Calculated properties

r2SCAN predicts that Ca₂RuZn₃ (R3̄m, #166) has a theoretical band gap of 0.00 eV.
evGW@r²SCAN predicts that ferroelectric LN (R3c, #161) (+1% isotropic strain within the (112̄0) plane) has a theoretical band gap of 5.95 eV. When unstrained LiNbO3 (R3c) is measured, the band gap is 3.76 eV (powder, diffuse reflectance).
r2SCAN predicts that strontium tellurite (R3̄, #148) has a theoretical band gap of 3.96 eV.
r2SCAN predicts that ScHfSnC (P-3m1) has a theoretical band gap of 0.00 eV.
HSE06 gives SrAg₈Se₆ (R3̄, #148) a theoretical band gap of 0.00 eV.
r2SCAN predicts that Zr6Si (P4/nbm) has a theoretical band gap of 0.00 eV.
GW (G₀W₀@r²SCAN) predicts that In₅As₃S₃ (Pmm2, #25) has a theoretical band gap of 1.16 eV.
HISS+SOC gives KSrBr3 (Cmcm) a theoretical band gap of 5.90 eV.
r²SCANh predicts that CuZn₇Al₇GeP₈S₈ (R3m, #160) has a theoretical band gap of 1.46 eV.
WC gives KTlI2 (R3m) (+4.5% uniaxial strain along [11-20], other dimensions held) a theoretical band gap of 2.79 eV.
HSE06 predicts that TlF5 (Cm) has a theoretical band gap of 4.62 eV.
HSE06 predicts that CrP2O6 (C2/c) has a theoretical band gap of 4.82 eV.